Computed values

BaCO3 [Pmmn], at 300 K
functional: r²SCAN
a-axis lattice thermal conductivity: 1.1 W m⁻¹ K⁻¹
LTC along the b-axis: 1.6 W m⁻¹ K⁻¹
κ_L along c: 1.6 W m⁻¹ K⁻¹
lab value: BaCO3 (Pnma): thermal conductivity = 2.3 W/(m K) (polycrystal, 99% dense, 308 K, steady state)

La3NiInS7 [P63], at 300 K
functional: r²SCAN
κ_ph: 1.2 W m⁻¹ K⁻¹
lattice thermal conductivity κ_pure of isotopically pure material: 1.2 W m⁻¹ K⁻¹
lattice thermal conductivity at a grain size of 100 nm: 0.92 W m⁻¹ K⁻¹
lattice thermal diffusivity: 0.76 mm²/s
C_V: 1.63 MJ/(m³ K)
specific-heat-weighted anharmonic phonon linewidth in percent of frequency: 2.8

Ba3Mn2O9Zr [P63/mmc, No. 194], at T = 600 K
functional: r2SCAN+U
κ_ph: 3.1 W m⁻¹ K⁻¹
lattice thermal conductivity κ_pure of isotopically pure material: 3.1 W m⁻¹ K⁻¹
lattice thermal conductivity at a grain size of 100 nm: 2.5 W m⁻¹ K⁻¹
lattice thermal diffusivity: 1.1 mm²/s
C_V: 2.91 MJ/(m³ K)
specific-heat-weighted anharmonic phonon linewidth in percent of frequency: 3.3

BaOSZn [Cmcm, No. 63], at T = 600 K
functional: r²SCAN
κ_ph: 1.7 W m⁻¹ K⁻¹
lattice thermal conductivity κ_pure of isotopically pure material: 1.7 W m⁻¹ K⁻¹
lattice thermal conductivity at a grain size of 100 nm: 1.3 W m⁻¹ K⁻¹
lattice thermal diffusivity: 0.81 mm²/s
C_V: 2.06 MJ/(m³ K)
specific-heat-weighted anharmonic phonon linewidth in percent of frequency: 7.8

Lu2S3 [R-3c, No. 167], at T = 300 K
functional: r²SCAN
κ_ph: 6.5 W m⁻¹ K⁻¹
lattice thermal conductivity κ_pure of isotopically pure material: 6.5 W m⁻¹ K⁻¹
lattice thermal conductivity at a grain size of 100 nm: 3.2 W m⁻¹ K⁻¹
lattice thermal diffusivity: 4.0 mm²/s
C_V: 1.62 MJ/(m³ K)
specific-heat-weighted anharmonic phonon linewidth in percent of frequency: 1.7

Li2B2S5 [Cmcm], at 300 K
functional: r²SCAN
a-axis lattice thermal conductivity: 2.5 W m⁻¹ K⁻¹
LTC along the b-axis: 1.8 W m⁻¹ K⁻¹
κ_L along c: 2.5 W m⁻¹ K⁻¹

As4CdIn2Sn [I-42m, No. 121], at T = 600 K
functional: r2SCAN+rVV10
κ_ph: 5.1 W m⁻¹ K⁻¹
lattice thermal conductivity κ_pure of isotopically pure material: 5.1 W m⁻¹ K⁻¹
lattice thermal conductivity at a grain size of 100 nm: 2.5 W m⁻¹ K⁻¹
lattice thermal diffusivity: 3.5 mm²/s
C_V: 1.46 MJ/(m³ K)
specific-heat-weighted anharmonic phonon linewidth in percent of frequency: 2.6

YPSe3S [P-1], at 300 K
functional: r2SCAN+rVV10
a-axis lattice thermal conductivity: 2.7 W m⁻¹ K⁻¹
LTC along the b-axis: 2.0 W m⁻¹ K⁻¹
κ_L along c: 0.83 W m⁻¹ K⁻¹

Ca2HfS5Zn [Cmc21, No. 36], at T = 300 K
functional: r²SCAN
κ_ph: 1.5 W m⁻¹ K⁻¹
lattice thermal conductivity κ_pure of isotopically pure material: 1.5 W m⁻¹ K⁻¹
lattice thermal conductivity at a grain size of 100 nm: 1.2 W m⁻¹ K⁻¹
lattice thermal diffusivity: 0.84 mm²/s
C_V: 1.78 MJ/(m³ K)
specific-heat-weighted anharmonic phonon linewidth in percent of frequency: 3.7

orthorhombic Se2Si [Ibam, No. 72], at T = 600 K
functional: r2SCAN+rVV10
κ_L along c: 6.5 W m⁻¹ K⁻¹

NdRbS2 [R-3m, No. 166], at T = 300 K
functional: r2SCAN+rVV10
a-axis lattice thermal conductivity: 4.4 W m⁻¹ K⁻¹
LTC along the b-axis: 4.4 W m⁻¹ K⁻¹
κ_L along c: 2.6 W m⁻¹ K⁻¹

wurtzite BeTe [P63mc], at 600 K
functional: r²SCAN
κ_ph: 29 W m⁻¹ K⁻¹
lattice thermal conductivity κ_pure of isotopically pure material: 38 W m⁻¹ K⁻¹
lattice thermal conductivity at a grain size of 100 nm: 16 W m⁻¹ K⁻¹
lattice thermal diffusivity: 17 mm²/s
C_V: 1.74 MJ/(m³ K)
specific-heat-weighted anharmonic phonon linewidth in percent of frequency: 0.81

CrSnO4 [C2/m], at 600 K
functional: r2SCAN+U
κ_ph: 12 W m⁻¹ K⁻¹
lattice thermal conductivity κ_pure of isotopically pure material: 13 W m⁻¹ K⁻¹
lattice thermal conductivity at a grain size of 100 nm: 9.1 W m⁻¹ K⁻¹
lattice thermal diffusivity: 3.5 mm²/s
C_V: 3.50 MJ/(m³ K)
specific-heat-weighted anharmonic phonon linewidth in percent of frequency: 2.8

CoInS3Ti [P21/m, No. 11], at T = 300 K
functional: r2SCAN+rVV10
a-axis lattice thermal conductivity: 0.60 W m⁻¹ K⁻¹
LTC along the b-axis: 2.7 W m⁻¹ K⁻¹
κ_L along c: 0.73 W m⁻¹ K⁻¹

CaScGaS4 [Imma], at 300 K
functional: r²SCAN
κ_ph: 7.6 W m⁻¹ K⁻¹
lattice thermal conductivity κ_pure of isotopically pure material: 7.7 W m⁻¹ K⁻¹
lattice thermal conductivity at a grain size of 100 nm: 4.4 W m⁻¹ K⁻¹
lattice thermal diffusivity: 4.5 mm²/s
C_V: 1.71 MJ/(m³ K)
specific-heat-weighted anharmonic phonon linewidth in percent of frequency: 1.5

CaCrP2O7 [P-1], at 600 K
functional: r2SCAN+U
a-axis lattice thermal conductivity: 1.6 W m⁻¹ K⁻¹
LTC along the b-axis: 2.0 W m⁻¹ K⁻¹
κ_L along c: 1.1 W m⁻¹ K⁻¹

Al4CuInSe8 [C2, No. 5], at T = 600 K
functional: r²SCAN
a-axis lattice thermal conductivity: 2.3 W m⁻¹ K⁻¹
LTC along the b-axis: 2.6 W m⁻¹ K⁻¹
κ_L along c: 2.4 W m⁻¹ K⁻¹

double perovskite CuO6Sr2W, at T = 300 K
functional: r²SCAN
a-axis lattice thermal conductivity: 2.7 W m⁻¹ K⁻¹
LTC along the b-axis: 2.7 W m⁻¹ K⁻¹
κ_L along c: 2.3 W m⁻¹ K⁻¹

ordered Hg0.25Cd0.75Se [P-43m, No. 215], at T = 300 K
functional: r2SCAN+rVV10
κ_ph: 1.1 W m⁻¹ K⁻¹
lattice thermal conductivity κ_pure of isotopically pure material: 1.1 W m⁻¹ K⁻¹
lattice thermal conductivity at a grain size of 100 nm: 0.95 W m⁻¹ K⁻¹
lattice thermal diffusivity: 0.80 mm²/s
C_V: 1.40 MJ/(m³ K)
specific-heat-weighted anharmonic phonon linewidth in percent of frequency: 3.4

orthorhombic MgGeN2 [Pna21], at 300 K
functional: r²SCAN
κ_ph: 65 W m⁻¹ K⁻¹
lattice thermal conductivity κ_pure of isotopically pure material: 72 W m⁻¹ K⁻¹
lattice thermal conductivity at a grain size of 100 nm: 22 W m⁻¹ K⁻¹
lattice thermal diffusivity: 27 mm²/s
C_V: 2.41 MJ/(m³ K)
specific-heat-weighted anharmonic phonon linewidth in percent of frequency: 0.41

H6LiMn3O24Se8 [R-3, No. 148], at T = 300 K
functional: r2SCAN+U
κ_ph: 1.3 W m⁻¹ K⁻¹
lattice thermal conductivity κ_pure of isotopically pure material: 1.3 W m⁻¹ K⁻¹
lattice thermal conductivity at a grain size of 100 nm: 1.2 W m⁻¹ K⁻¹
lattice thermal diffusivity: 0.60 mm²/s
C_V: 2.17 MJ/(m³ K)

GdY7O12 [I212121], at 600 K
functional: r²SCAN
a-axis lattice thermal conductivity: 5.3 W m⁻¹ K⁻¹
LTC along the b-axis: 5.2 W m⁻¹ K⁻¹
κ_L along c: 5.2 W m⁻¹ K⁻¹

cubic OSZr, at T = 600 K
functional: r²SCAN
κ_ph: 4.4 W m⁻¹ K⁻¹
lattice thermal conductivity κ_pure of isotopically pure material: 4.5 W m⁻¹ K⁻¹
lattice thermal conductivity at a grain size of 100 nm: 3.5 W m⁻¹ K⁻¹
lattice thermal diffusivity: 1.8 mm²/s
C_V: 2.52 MJ/(m³ K)
specific-heat-weighted anharmonic phonon linewidth in percent of frequency: 1.8

Nd2O2S [P-3m1], at 600 K
functional: r²SCAN
κ_ph: 6.6 W m⁻¹ K⁻¹
lattice thermal conductivity κ_pure of isotopically pure material: 6.7 W m⁻¹ K⁻¹
lattice thermal conductivity at a grain size of 100 nm: 4.4 W m⁻¹ K⁻¹
lattice thermal diffusivity: 3.1 mm²/s
C_V: 2.13 MJ/(m³ K)
specific-heat-weighted anharmonic phonon linewidth in percent of frequency: 2.8

YAgSeS [Cmm2], at 300 K
functional: r²SCAN
κ_ph: 1.6 W m⁻¹ K⁻¹
lattice thermal conductivity κ_pure of isotopically pure material: 1.6 W m⁻¹ K⁻¹
lattice thermal conductivity at a grain size of 100 nm: 1.2 W m⁻¹ K⁻¹
lattice thermal diffusivity: 0.96 mm²/s
C_V: 1.70 MJ/(m³ K)
specific-heat-weighted anharmonic phonon linewidth in percent of frequency: 4.1

CdCe2O2Se2 [P42/nmc, No. 137], at T = 600 K
functional: r²SCAN
κ_ph: 2.1 W m⁻¹ K⁻¹
lattice thermal conductivity κ_pure of isotopically pure material: 2.1 W m⁻¹ K⁻¹
lattice thermal conductivity at a grain size of 100 nm: 1.8 W m⁻¹ K⁻¹
lattice thermal diffusivity: 1.1 mm²/s
C_V: 1.87 MJ/(m³ K)
specific-heat-weighted anharmonic phonon linewidth in percent of frequency: 5.2

CrMoO3 [R-3], at 300 K
functional: r2SCAN+U
a-axis lattice thermal conductivity: 32 W m⁻¹ K⁻¹
LTC along the b-axis: 32 W m⁻¹ K⁻¹
κ_L along c: 40 W m⁻¹ K⁻¹

Cr4GeTe8 [F-43m, No. 216], at T = 600 K
functional: r2SCAN+rVV10
remark: metallic, and in good metals electrons carry most of the heat; the lattice part leaves out scattering by electrons, so may be too high
κ_ph: 2.3 W m⁻¹ K⁻¹
lattice thermal conductivity κ_pure of isotopically pure material: 2.3 W m⁻¹ K⁻¹
lattice thermal conductivity at a grain size of 100 nm: 1.5 W m⁻¹ K⁻¹
lattice thermal diffusivity: 1.5 mm²/s
C_V: 1.48 MJ/(m³ K)
specific-heat-weighted anharmonic phonon linewidth in percent of frequency: 2.1

ordered Mg0.75Zn0.25O [R-3m, No. 166], at T = 600 K
functional: r²SCAN
κ_ph: 6.5 W m⁻¹ K⁻¹
lattice thermal conductivity κ_pure of isotopically pure material: 6.6 W m⁻¹ K⁻¹
lattice thermal conductivity at a grain size of 100 nm: 5.5 W m⁻¹ K⁻¹
lattice thermal diffusivity: 1.6 mm²/s
C_V: 4.10 MJ/(m³ K)
specific-heat-weighted anharmonic phonon linewidth in percent of frequency: 3.9

AuRhF6 [R-3], at 300 K
functional: r²SCAN
κ_ph: 6.1 W m⁻¹ K⁻¹
lattice thermal conductivity κ_pure of isotopically pure material: 6.1 W m⁻¹ K⁻¹
lattice thermal conductivity at a grain size of 100 nm: 4.7 W m⁻¹ K⁻¹
lattice thermal diffusivity: 2.3 mm²/s
C_V: 2.69 MJ/(m³ K)
specific-heat-weighted anharmonic phonon linewidth in percent of frequency: 3.8

GeRuTe [P21/c, No. 14], at T = 300 K
functional: r²SCAN
a-axis lattice thermal conductivity: 11 W m⁻¹ K⁻¹
LTC along the b-axis: 15 W m⁻¹ K⁻¹
κ_L along c: 13 W m⁻¹ K⁻¹

NiO2Zn [R-3m, No. 166], at T = 300 K
functional: r2SCAN+U
a-axis lattice thermal conductivity: 12 W m⁻¹ K⁻¹
LTC along the b-axis: 12 W m⁻¹ K⁻¹
κ_L along c: 12 W m⁻¹ K⁻¹